Heat capacity at 300 K, by material and method

### face-centered cubic Ni
| source | value | notes |
|---|---|---|
| r2SCAN meta-GGA | 24.2 J/(K mol Ni) | calculated |
| measured | 26.8 J/(mol K) | heat capacity, 291 to 373 K, mean over range |
| measured | 25.8 J/(mol K) | heat capacity, fcc, 298 K |

### ahrensite (Fe2SiO4)
| source | value | notes |
|---|---|---|
| r2SCAN+U, quasi-harmonic to first order, at constant pressure, with the electrons' part, if any | 127.4 J/(K mol Fe2SiO4) | calculated |
| measured | 31.2 cal/(mol K) | heat capacity, γ, 298 K |
| measured | 130.2 J/(mol K) | heat capacity, γ, 298 K |
| measured | 131.1 J/(mol K) | heat capacity, 298 K, PPMS relaxation calorimetry |

### Lu3Al5O12 (Ia-3d)
| source | value | notes |
|---|---|---|
| r2SCAN meta-GGA | 352 J/(K mol Lu3Al5O12) | calculated |
| measured | 350 J/(mol K) | heat capacity, garnet |

### grossite CaAl4O7
| source | value | notes |
|---|---|---|
| first-order quasi-harmonic phonons in HSE06 (with r2SCAN's k-mesh correction) | 199.2 J/(K mol CaAl4O7) | calculated |
| a learned potential, quasi-harmonic to first order, at constant pressure, on a structure that the potential relaxed and DFT didn't | 198 J/(K mol CaAl4O7) | calculated |
| r2SCAN, quasi-harmonic to first order, at constant pressure, with the electrons' part, if any | 199.2 J/(K mol CaAl4O7) | calculated |
| measured | 48 cal/(mol K) | heat capacity, 298 K |
| measured | 194 J/(mol K) | heat capacity, powder, 298 K, adiabatic calorimetry |
| measured | 198.4 J/(mol K) | heat capacity, 296.35 K |
| measured | 199.6 J/(mol K) | heat capacity, 298 K |

### anatase TiO2 (I41/amd)
| source | value | notes |
|---|---|---|
| PET-OMAD-S (machine-learned potential) | 56.61 J/(K mol TiO2) | calculated |
| r2SCAN meta-GGA | 55.38 J/(K mol TiO2) | calculated |
| GGA-PBEsol | 56.22 J/(K mol TiO2) | calculated |
| PBEsol, quasi-harmonic to first order, at constant pressure, with the electrons' part, if any | 56.7 J/(K mol TiO2) | calculated |
| PET-OMAD, quasi-harmonic to first order, at constant pressure (on a structure that the potential relaxed and DFT didn't), by a learned potential | 57.3 J/(K mol TiO2) | calculated |
| measured | 55.3 J/(mol K) | heat capacity, anatase, 298.15 K |
| measured | 56.7 J/(mol K) | heat capacity, anatase, 298 K |
| measured | 55.48 J/(mol K) | heat capacity, anatase, 298 K |

### zinc-blende ZnS (F-43m)
| source | value | notes |
|---|---|---|
| PBEsol, quasi-harmonic to first order, at constant pressure, with the electrons' part, if any | 45.2 J/(K mol ZnS) | calculated |
| r2SCAN meta-GGA | 45.2 J/(K mol ZnS) | calculated |
| GGA-PBE | 45.6 J/(K mol ZnS) | calculated |
| DFT-LDA | 44.76 J/(K mol ZnS) | calculated |
| GGA-PBEsol | 45.18 J/(K mol ZnS) | calculated |
| r2SCAN+rVV10, quasi-harmonic to first order, at constant pressure, with the electrons' part, if any | 45.2 J/(K mol ZnS) | calculated |
| r2SCAN, quasi-harmonic to first order, at constant pressure, with the electrons' part, if any | 45.2 J/(K mol ZnS) | calculated |
| first-order quasi-harmonic phonons in HSE06 (with r2SCAN's k-mesh correction) | 45.4 J/(K mol ZnS) | calculated |
| measured | 46 J/(mol K) | heat capacity, sphalerite |
| measured | 45.8 J/(mol K) | heat capacity, cubic, 300 K |
| measured | 47.2 J/(mol K) | heat capacity, cubic, single crystal, 298 K |
| measured | 46.12 J/(mol K) | heat capacity, sphalerite |

### B2 MgAu (Pm-3m)
| source | value | notes |
|---|---|---|
| GGA-PBEsol | 49.46 J/(K mol MgAu) | calculated |
| PET-OMAD-S (machine-learned potential) | 49.34 J/(K mol MgAu) | calculated |
| measured | 49.8 J/(mol K) | heat capacity, 290 to 373 K, mean over 17-100 C |

### Os (P63/mmc)
| source | value | notes |
|---|---|---|
| r2SCAN meta-GGA | 24.25 J/(K mol Os) | calculated |
| GGA-PBEsol | 24.22 J/(K mol Os) | calculated |
| GGA-PBE | 24.37 J/(K mol Os) | calculated |
| PET-OMAD-S (machine-learned potential) | 23.66 J/(K mol Os) | calculated |
| measured | 24.7 J/(mol K) | heat capacity, hexagonal, 298 K |
| measured | 5.95 cal/(mol K) | heat capacity, hcp |

### galena (PbS)
| source | value | notes |
|---|---|---|
| r2SCAN+rVV10 | 50.8 J/(K mol PbS) | calculated |
| GGA-PBEsol | 50.32 J/(K mol PbS) | calculated |
| DFT-LDA | 49.88 J/(K mol PbS) | calculated |
| PET-OMAD-S (machine-learned potential) | 50.7 J/(K mol PbS) | calculated |
| measured | 49.5 J/(mol K) | heat capacity, 298.15 K, evaluated compilation |
| measured | 49.5 J/(mol K) | heat capacity, 298 K |
| measured | 49.4 J/(mol K) | heat capacity |
| measured | 50.2 J/(mol K) | heat capacity, 273 K |

### PrNi5 (P6/mmm)
| source | value | notes |
|---|---|---|
| r2SCAN, quasi-harmonic to first order, at constant pressure, with the electrons' part, if any | 146.4 J/(K mol PrNi5) | calculated |
| measured | 161.2 J/(mol K) | heat capacity, 298.15 K, calorimetry |

### SrPd2As2 (I4/mmm)
| source | value | notes |
|---|---|---|
| PET-OMAD-S (machine-learned potential) | 125.1 J/(K mol SrPd2As2) | calculated |
| r2SCAN meta-GGA | 127.2 J/(K mol SrPd2As2) | calculated |
| GGA-PBEsol | 126.3 J/(K mol SrPd2As2) | calculated |
| measured | 124 J/(mol K) | heat capacity, 300 K, relaxation calorimetry |

### CoB (Pnma)
| source | value | notes |
|---|---|---|
| GGA-PBEsol | 36.2 J/(K mol CoB) | calculated |
| r2SCAN, quasi-harmonic to first order, at constant pressure, with the electrons' part, if any | 36.6 J/(K mol CoB) | calculated |
| r2SCAN meta-GGA | 36.4 J/(K mol CoB) | calculated |
| PBEsol, quasi-harmonic to first order, at constant pressure, with the electrons' part, if any | 36.6 J/(K mol CoB) | calculated |
| a learned potential, quasi-harmonic to first order, at constant pressure, without any electrons' part, on a structure that the potential relaxed and DFT didn't | 36.4 J/(K mol CoB) | calculated |
| PET-OMAD-S (machine-learned potential) | 35.66 J/(K mol CoB) | calculated |
| measured | 34.6 J/(mol K) | heat capacity, B27, 298 K |